compound  symmetry  case  method  remark  result  experiment
Ta4CoP  No. 97  -  r2SCAN  -  C_abs/V of a small sphere in water (400–700 nm) 12 μm²/μm³; C_abs/V of a small sphere in water (700–1350 nm) 3.9 μm²/μm³  -
Al0.93Sr0.07O0.89N0.38 glass  -  -  r²SCAN+rVV10  a learned potential made the glass  mass per unit volume 3.275 g/cm3; modulus of elasticity 172.749 GPa; mean coordination of the cations 4.515; average distance between bonded atoms 1.927 angstrom; formation energy E_f -2.612 eV per atom  -
ThRuAsO  No. 129  -  r²SCAN with the coupling to phonons  -  γ (r2SCAN) 10.65 mJ/(mol K²)  -
K2NaSbSeS3  No. 8  -  r²SCAN+rVV10  without LO-TO splitting  highest phonon wavenumber at q = 0 (without LO–TO splitting) 370 cm-1  -
ZnAlAsSe  No. 160  -  r2SCAN  -  r2SCAN Boltzmann-transport lattice thermal conductivity κl along the best-conducting direction at room temperature 19.31 W/(m K); lattice thermal conductivity enhancement on isotopic purification at room temperature (r2SCAN) 4.5 %  -
Ca2TiTaO6  No. 11  -  r²SCAN+U  -  hole effective mass along a direction 6° from [10−1] 1.8 m_e; hole effective mass along a direction 4° from [101] 3.3 m_e  -
V10Si6C  P-31m  (0001) surface, ending in V3Si3 over V2C  r2SCAN  -  vacuum work function 4.42 eV  -
Nb2Ir2GaBi  No. 122  -  r²SCAN shifted to the HSE06 gap  -  no(589 nm) 6.24; index of refraction for c-polarized light (589 nm) 6.09  -
AlPO4  P63mc  -  r2SCAN  -  crystal density 1.93 g/cm3  AlPO4 (trigonal, P3121): density = 2.56 g/cm³ (single crystal, 298 K)
Sc4Ir3In  No. 123  -  r2SCAN  -  zz component of the Sc electric-field-gradient tensor in its principal axis system 1.10 ×10²¹ V/m²; EFG asymmetry parameter η at the Sc site 0.76; magnitude of e²qQ/h at the Sc site 5.84 MHz; highest nuclear quadrupole resonance frequency of scandium 1.17 MHz; zz component of the In electric-field-gradient tensor in its principal axis system 1.84 ×10²¹ V/m²; EFG asymmetry parameter η at the In site 0.00  -
RbMnPO4  No. 4  -  r²SCAN+U  -  K0 38 GPa  -
Sr2CuRuO6  No. 12  -  r²SCAN shifted to the HSE06 gap  -  refractive index nb at 589 nm 1.96; n(589 nm) at 6° from c 2.43; principal refractive index at 589 nm (axis close to the bc-plane normal) 3.54  -
Co4AsP3  No. 6  -  r2SCAN  -  DOS at EF 0.30 per eV per atom  -
TiSnO3  P21/m  -  r²SCAN+rVV10  without LO-TO splitting  highest phonon wavenumber at q = 0 (without LO–TO splitting) 793 cm-1  TiSnO3 (R-3): highest zone-centre phonon = 706 cm⁻¹ (powder, 300 K, Raman)
La2ZnGa3Al4  No. 115  substitutional Sn on the Ga site (Sn_Ga) (5-fold site), on 1 of 12 sublattice sites  r²SCAN+SOC  -  density of states N(E) averaged over approximately EF ± 0.4 eV 0.361 states/eV per atom  -
Ag5SbS4  No. 71  -  r²SCAN shifted to the HSE06 gap  -  long-wavelength refractive index 3.48; high-frequency dielectric constant 12.1; n at 589 nm 3.89; long-wavelength refractive-index anisotropy 0.232; birefringence value (Δn) at λ = 589 nm 0.238; photon energy hν at the 1 per micron onset of direct absorption 1.38 eV  -
SrCuAs  No. 194  substitutional Pd on the Cu site (Pd_Cu), on 1 of 8 sublattice sites  r²SCAN+rVV10  -  energy of substitution -0.51 eV  -
magnesium tantalate  No. 12  -  r2SCAN  doubtful  CBM effective mass 1.64 m_e  -
Tl3YPu2Te6  No. 12  -  r²SCAN+rVV10  -  conduction-band density-of-states effective mass 6.2 m_e; effective density of states at the conduction band edge at room temperature 3.9e+20 cm^-3; energy difference from the first conduction band to the next with the same spin 0.00 eV; hole mass 0.63 m_e; effective hole mass for density of states calculations 0.64 m_e; effective DOS Nv (T = 300 K) 1.3e+19 cm^-3  -
Pd6CuAl2  Fmmm  (001) surface, 18.2 Å film  PBEsol  -  vacuum work function 4.90 eV  -
C54 TiGe2  Fddd  -  r2SCAN  -  NN Ti–Ge separation 2.62 angstrom  -
Sc3PN(001)  No. 63  terminated by a half layer of ScP over Sc  r2SCAN  -  Sc surface-atom displacement along the outward normal, referenced to the slab center -0.06 angstrom; P surface-atom displacement along the outward normal, referenced to the slab center -0.26 angstrom  -
Ba2TiSe4  -  (100) slab, ≈7-Å-thick layer, indices in the ordered crystal's lattice basis  PBEsol  doubtful: the gap is so narrow that the bands may be crossed or inverted  calculated smallest direct gap 0.310 eV  -
Sr2Pd2ZnAl  Ibam  -  r2SCAN  -  enthalpy of formation -0.58 eV per atom  -
In2Ti5N3(0001)  No. 166  terminated by Ti over N  r2SCAN  -  vacuum work function 4.78 eV  -
Ag3PS4  P-43n  -  r2SCAN  -  strongest IR peak position 496 cm-1; intensity of the strongest infrared line 1791 km/mol; total infrared intensity 2321 km/mol; highest polar longitudinal optical phonon frequency 524 cm-1  -
tausonite (strontium titanate)  -  substitutional La on the Sr site (La_Sr), in the growth environment that most promotes this defect  r²SCAN with HSE06 band edges  further charges may be stable; The perfect crystal gains by a distortion that a defect or a carrier set off in another calculation, so it is probably unstable at 0 K, and these numbers are for the undistorted form  formation energy with the Fermi level at midgap -1.47 eV  -
CaMg14CrO16  No. 47  -  r²SCAN+U  -  Cr 3d PDOS per atom integrated over occupied states 4.5; occupied Cr 3d band centre relative to the VBM -2.84 eV; O 2p PDOS per atom integrated over occupied states 5.5; occupied O 2p band centre relative to the VBM -5.95 eV  -
C26H34Cl4NOPPd  P1  -  r²SCAN+rVV10  -  zz component of the O electric-field-gradient tensor in its principal axis system 15.2 ×10²¹ V/m²; EFG asymmetry parameter η at the O site 0.58; magnitude of e²qQ/h at the O site 9.41 MHz; highest nuclear quadrupole resonance frequency of oxygen 2.67 MHz  -
GeCl  R-3m  -  r²SCAN+D4  -  K0 18 GPa  -
Sr7PtGa16Te16Se16  P2  (101) surface  r2SCAN  -  E_surf 0.24 J/m2  -
Cu3WSe5  P312  -  r²SCAN+rVV10  -  crystal density 6.90 g/cm3; E_compound − E_competing phases 37 meV per atom; cohesive energy of the solid 4.10 eV per atom; D(EF) 0.34 per eV per atom  -